Calculated properties

According to r2SCAN, RuRh3Ga4 (space group P4/mmm) has a calculated band gap of 0.00 eV. According to r2SCAN+rVV10, a (010)-oriented surface of orthorhombic ZrSc₂N (space group Immm) has a work function of 3.05 eV. At the r2SCAN level, hexagonal GaNi₃LaB (space group P6/mmm) shows a states at the Fermi level per eV per atom of its element (La 5d) of 0.87, a states at the Fermi level per eV per atom of its element (La 4f) of 0.068, a states at the Fermi level per eV per atom of its element (Ni 3d) of 0.61, a states at the Fermi level per eV per atom of its element (Ga 4s) of 0.024, a states at the Fermi level per eV per atom of its element (Ga 4p) of 0.28 and a states at the Fermi level per eV per atom of its element (B 2p) of 0.30. At the r2SCAN level, monoclinic NiI₂O₆ (space group P2₁) shows an energy above hull of 0.0 meV/atom, a cohesive energy of 3.22 eV/atom, a density of 5.19 g/cm³ and a formation energy with spin-orbit coupling of -0.512 eV/atom. As measured, NiI2O6 (phase not stated) has a density of 5.07 g/cm³ (298 K) and a formation enthalpy of -116.9 kcal/mol (298 K). According to r2SCAN+rVV10, corrected for spin-orbit coupling, CsCl-type TlBr (space group Pm3̄m) has an energy of formation of -0.87 eV per atom. As measured, TlBr (Pm-3m) has a formation enthalpy of -173.2 kJ/mol (298.15 K). According to r2SCAN+rVV10, triclinic C₁₈H₁₆CdN₁₄O₂ (space group P1̄) has an elastic constant (C11) of 25.4 GPa, an elastic constant (C12) of 16.8 GPa, an elastic constant (C13) of 14.3 GPa, an elastic constant (C22) of 63.2 GPa, an elastic constant (C23) of 44.3 GPa and an elastic constant (C33) of 50.1 GPa. At the r2SCAN level, orthorhombic CrInCuS₄ (space group Imma) shows a site moments (Cu) of -0.28 μB and a site moments (Cr) of 2.71 μB. At the GFN1-xTB (tight binding) level, zinc-blende AlAs shows a volume of 21.7 Å³ per atom. In the lab, it shows a volume of 22.67 Å³/atom (diffraction).